| Formula | Symmetry | Method | Result | measured |
|---|---|---|---|---|
| Cs2ZnH4 | Pnma | DFT (r2SCAN) | highest phonon frequency 1530 cm-1; mean phonon frequency 521 cm-1; Debye temperature of the mean phonon frequency 1000 K; widest phonon gap 668 cm-1; zero point energy 96.9 meV/atom; isochoric specific heat at 298 K 0.338 J/(g K) | - |
| cesium hexachloroselenate | Fm-3m | r2SCAN+rVV10 | highest phonon frequency 309 cm-1; highest longitudinal phonon frequency at gamma 309 cm-1; mean phonon frequency 134 cm-1; Debye temperature of the mean phonon frequency 257 K; widest phonon gap 65 cm-1; zero point energy 25.0 meV/atom | - |
| orthorhombic NdCoO3 | Pnma | r2SCAN+U | highest phonon frequency 706 cm-1; mean phonon frequency 358 cm-1; Debye temperature of the mean phonon frequency 686 K; widest phonon gap 59 cm-1; zero point energy 66.5 meV/atom; isochoric specific heat at 298 K 0.380 J/(g K) | - |
| Li3Zn2SbO6 | C2/m | DFT (r2SCAN) | highest phonon frequency 682 cm-1; highest longitudinal phonon frequency at gamma 682 cm-1; mean phonon frequency 337 cm-1; Debye temperature of the mean phonon frequency 647 K; widest phonon gap 0 cm-1; zero point energy 62.7 meV/atom | Debye temperature = 515 K (polycrystal, calorimetric, relaxation calorimetry) |
| PrBi2O4Cl | P4/mmm | DFT (r2SCAN) | highest phonon frequency 558 cm-1; highest longitudinal phonon frequency at gamma 527 cm-1; mean phonon frequency 249 cm-1; Debye temperature of the mean phonon frequency 478 K; widest phonon gap 0 cm-1; zero point energy 46.3 meV/atom | - |
| Ga2MoO4(SeO3)2 | Pnma | DFT (r2SCAN) | highest phonon frequency 997 cm-1; mean phonon frequency 390 cm-1; Debye temperature of the mean phonon frequency 749 K; widest phonon gap 46 cm-1; zero point energy 72.6 meV/atom; isochoric specific heat at 298 K 0.496 J/(g K) | - |